Q: What does r2SCAN give for FeNiSi2Zr in I-4m2?
A: The elastic stiffness C11 is 268 GPa, the elastic stiffness C12 is 99.4 GPa, the elastic stiffness C13 is 119 GPa, the elastic stiffness C33 is 296 GPa, the elastic stiffness C44 is 110 GPa and the elastic stiffness C66 is 114 GPa.

Task: estimate the r2SCAN result for K2O4PbSn in Pmn21.
Answer: calculated energy gap 3.00 eV

Task: estimate the r2SCAN result for MoRe2Ti in Fm-3m.
Answer: bulk modulus B 291 GPa

As measured, C4H7N3O4S (P21/c) has a volume of 9.78 Å³/atom (293 K, diffraction).
Task: estimate the r2SCAN+rVV10 result for C4H7N3O4S in P21/c.
Answer: volume per atom 9.1 Å3/atom

Task: estimate the r2SCAN+rVV10 shifted to the HSE06 gap result for PSi in C2/m.
Answer: refractive index at 589 nm for light polarized at 26° to a 3.17, refractive index at 43° from [001] at a wavelength of 589 nm 3.33 and refractive index along the b axis at 589 nm 3.42

Q: What does r2SCAN give for ordered Rb0.25Na0.75NO3 in R32?
A: The mean Bader basin volume V_Bader of Rb is 24.5 Å3, the mean Bader basin volume V_Bader of Na is 8.6 Å3, the mean Bader basin volume V_Bader of N is 6.0 Å3 and the mean Bader basin volume V_Bader of O is 16.9 Å3.

Task: estimate the r2SCAN shifted to the HSE06 gap result for F6Pb2RbTl in Amm2.
Answer: optical absorption edge at 1 μm⁻¹ (direct transitions only) 4.80 eV, calculated absorption threshold measured from the band-gap energy 0.60 eV, optical absorption edge at 10 μm⁻¹ (direct transitions only) 5.31 eV, α_dir(589 nm) 0.00 per μm and ideal PCE at 0.5 μm absorber thickness (direct transitions only) 0.0 %

Task: estimate the r2SCAN result for Ga3AlBAs5 in R3m (remark: doubtful: the gap is so narrow that the bands may be inverted).
Answer: orientationally averaged effective hole mass (harmonic average) 0.131 mₑ